Reported measurements

formula, source, unit cell volume
"Mn2P (Fe2P type, P-62m, Z = 3)", measured, "110.4 Å³, or 12.26 Å³ per atom"
"Ag2NClO3 (Pnma, Z = 4, diffraction)", measured, "424.9 Å³, or 15.18 Å³ per atom"
"SmCd (Pm-3m, 2 atoms per cell, diffraction)", measured, "53.63 Å³, or 26.81 Å³ per atom"
"DyNiC2 (Amm2, Z = 2, diffraction)", measured, "95.98 Å³, or 12.00 Å³ per atom"